Within HSE06, FeCuSi (space group Cmcm) is found to have a volume of 12.4 Å³/atom.
Cu₃Ru₄O₁₂ (space group Im3̄) was studied in r2SCAN, where its volume equals 10.4 Å³/atom.
Sc₂MnNiAu₈ (space group I4/mmm) was studied in PET-OMat-S (machine-learned potential), where its volume equals 17.6 Å³/atom.
Within r2SCAN, Zr₂₇O₄₉ (space group P3m1) (under biaxial strain of -0.8% in the (112̄0) plane) is found to have a volume of 11.5 Å³/atom.
Within r2SCAN, P₄ON₆ (space group Pnnm) is found to have a volume of 13.0 Å³/atom.
NiZnAl₄ (space group I4₁/amd) was studied in r2SCAN, where its volume equals 16.0 Å³/atom.
Within r2SCAN, Sc₃CrRu₄ (space group P4/mmm) is found to have a volume of 15.4 Å³/atom.
Cs₂VF₄ (space group I4/mmm) was studied in r2SCAN, where its volume equals 19.1 Å³/atom.
Measurements on unstrained Cr3Si (Pm-3n) find a volume of 11.81 Å³/atom (diffraction). Cr3Si (space group Fm-3m) (-0.8% uniaxial strain along [001]) was studied in PBEsol, where its volume equals 11.2 Å³/atom.
As measured, HBO2 (P21/c) has a volume of 8.88 Å³/atom (diffraction). HBO₂ (space group P2₁/c) was studied in r2SCAN+rVV10, where its volume equals 8.4 Å³/atom.
W₄AlSe₈ (space group F4̄3m) was studied in PET-MAD-S 1.6 (machine-learned potential), where its volume equals 20.6 Å³/atom.
La₂Pt₄GaSi₃ (space group P4̄m2) was studied in r2SCAN, where its volume equals 18.6 Å³/atom.
Within r2SCAN, Ca₂AuGa₃ (space group Pmm2) is found to have a volume of 21.9 Å³/atom.
Measurements on La2MgTiO6 (P21/c) find a volume of 12.10 Å³/atom (diffraction). Within r2SCAN, La₂MgTiO₆ (space group R3̄) is found to have a volume of 12.1 Å³/atom.
Y5GaS4 (space group Cmcm) was studied in PBEsol, where its volume equals 20.9 Å³/atom.
Nb₂SeSBr₂ (space group Imm2) was studied in r2SCAN, where its volume equals 23.5 Å³/atom.
ZrSc₂Pt₃Zn₃ (space group Amm2) was studied in HSE06, where its volume equals 17.4 Å³/atom.
Fe₁₄AlSn (space group Cmmm) (under biaxial strain of -1% in the (010) plane) was studied in r2SCAN (remark: doubtful), where its volume equals 12.3 Å³/atom.
In3GaAs4 (space group Pmm2) was studied in HSE06, where its volume equals 27.0 Å³/atom.
YTi₃ (space group P6₃/mmc) was studied in r2SCAN+SOC, where its volume equals 20.7 Å³/atom.
Within PBEsol+D3, Ba₂HgP₂ (space group I4/mmm) is found to have a volume of 33.5 Å³/atom.
Cs₂SeN₂ (space group R3̄m) was studied in SCAN, where its volume equals 30.9 Å³/atom.
Within PBEsol, YHf₂Al₄ (space group I4/mmm) (under biaxial strain of +0.8% in the (001) plane) is found to have a volume of 20.0 Å³/atom.
Within r2SCAN, Rb₂(H₃PO₄)(SeO₄) (space group Pc) is found to have a volume of 14.6 Å³/atom.